Computed values

Compound & Symmetry & Case & Functional & Result & measured \\
\hline
rutile SnO2 & P4_2/mnm & - & PET-OMAD-S (machine-learned potential) & mean linear expansion coefficient α at 300 K 4.011 ×10⁻⁶ K⁻¹; overall Grueneisen parameter (T = 300 K) 0.835; molar heat capacity at constant pressure and 300 K 56.88 J/(mol K); S_298.15 55.92 J/(mol K) & linear thermal expansion coefficient 4.1 10⁻⁶/K, Grüneisen parameter 0.88, heat capacity 52.59 J/(mol K) (298.15 K, evaluated compilation), standard entropy 49 J/(mol K) (298 K) \\
tetragonal Rb2IBr & P4/mmm & - & PET-OMAD-S (machine-learned potential) & mean linear expansion coefficient α at 300 K 40.21 ×10⁻⁶ K⁻¹; overall Grueneisen parameter (T = 300 K) 1.584; molar heat capacity at constant pressure and 300 K 104.68 J/(mol K); S_298.15 232.68 J/(mol K) & - \\
trigonal Ni2In3 & P-3m1 & - & a learned potential, quasi-harmonic to first order, at constant pressure, on a structure that the potential relaxed and DFT didn't & heat capacity at constant pressure at 300 K by a learned potential 122.5 J/(mol K) & - \\
hexagonal Ag3Tl7 & P6_3mc & - & PBEsol, quasi-harmonic to first order, at constant pressure, with the electrons' part, if any & molar heat capacity Cp at 300 K using the PBEsol functional 269 J/(mol K) & - \\
cubic Ga4SbP3 & P-43m & - & PBEsol & mean linear expansion coefficient α at 300 K 5.652 ×10⁻⁶ K⁻¹; overall Grueneisen parameter (T = 300 K) 0.739; molar heat capacity at constant pressure and 300 K 180.48 J/(mol K); S_298.15 236.72 J/(mol K) & - \\
monoclinic CsFeCrF7 & P2_1 & - & PET-OMat, harmonic (on a structure that the potential relaxed and DFT didn't) & upper edge divided by lower edge of the lowest-frequency gap in the phonon spectrum computed with a machine-learning force field (1 without a gap) 1.07; zero-point energy from a machine-learned potential 47.7 meV/atom; harmonic lattice entropy at 298 K from ML force field phonons 277 J/(mol K); harmonic heat capacity at 298 K by a learned potential 213 J/(mol K) & - \\
cubic Zn4TeO3 & P-43m & - & PBEsol & mean linear expansion coefficient α at 300 K 8.422 ×10⁻⁶ K⁻¹; overall Grueneisen parameter (T = 300 K) 1.065; molar heat capacity at constant pressure and 300 K 178.24 J/(mol K); S_298.15 234.64 J/(mol K) & - \\
tetragonal ScAu2 & I4/mmm & - & PBEsol & wavenumber of the lowest-lying optical phonon at the Brillouin zone centre (negative if imaginary) 98.28 cm⁻¹; mean linear expansion coefficient α at 300 K 11.79 ×10⁻⁶ K⁻¹; in-plane (⊥ c) coefficient of linear thermal expansion at 300 K 11.51 ×10⁻⁶ K⁻¹; linear expansion coefficient α∥c at 300 K 12.36 ×10⁻⁶ K⁻¹; overall Grueneisen parameter (T = 300 K) 2.180; molar heat capacity at constant pressure and 300 K 74.16 J/(mol K) & - \\
cubic NaScO2 & Fd-3m & - & PBEsol, quasi-harmonic to first order, at constant pressure, with the electrons' part, if any & molar heat capacity Cp at 300 K using the PBEsol functional 82.4 J/(mol K) & - \\
tetragonal PrRhTl4Pb & P4/mmm & - & PBEsol, quasi-harmonic to first order, at constant pressure, with the electrons' part, if any & molar heat capacity Cp at 300 K using the PBEsol functional 179.9 J/(mol K) & - \\
cubic Li2MgIn & Fm-3m & - & PBEsol, quasi-harmonic to first order, at constant pressure, with the electrons' part, if any & molar heat capacity Cp at 300 K using the PBEsol functional 94.8 J/(mol K) & - \\
tetragonal Ba2PbZrO6 & P4/nbm & - & a learned potential, harmonic, on a structure that the potential relaxed and DFT didn't & upper edge divided by lower edge of the lowest-frequency gap in the phonon spectrum computed with a machine-learning force field (1 without a gap) 1.1; zero-point energy from a machine-learned potential 50.7 meV/atom; harmonic lattice entropy at 298 K from ML force field phonons 260 J/(mol K) & - \\
hcp Hf & P6_3/mmc & - & PET-OMAD-S (machine-learned potential) & wavenumber of the lowest-lying optical phonon at the Brillouin zone centre (negative if imaginary) 76.23 cm⁻¹; mean linear expansion coefficient α at 300 K 7.684 ×10⁻⁶ K⁻¹; overall Grueneisen parameter (T = 300 K) 1.167; molar heat capacity at constant pressure and 300 K 24.69 J/(mol K); S_298.15 45.84 J/(mol K) & linear thermal expansion coefficient 6 10⁻⁶/K (hcp, 273 to 373 K), Grüneisen parameter 1, heat capacity 25.7 J/(mol K) (hcp, 298 K, commercially pure, 0.2-3% Zr), standard entropy 43.6 J/(mol K) (298 K) \\
RhPt3 & Pm-3m & - & PBEsol & mean linear expansion coefficient α at 300 K 8.042 ×10⁻⁶ K⁻¹; overall Grueneisen parameter (T = 300 K) 2.462; molar heat capacity at constant pressure and 300 K 102.40 J/(mol K); S_298.15 151.96 J/(mol K) & - \\
trigonal BaSr2As2 & P-3m1 & element: Sr & a learned potential, harmonic, at constant volume, on a structure that the potential relaxed and DFT didn't & harmonic heat capacity at 298 K by a learned potential 121.5 J/(mol K) & - \\
CaAl2Si2-type BaMg2As2 & P-3m1 & - & PBEsol & S_298.15 172.00 J/(mol K) & - \\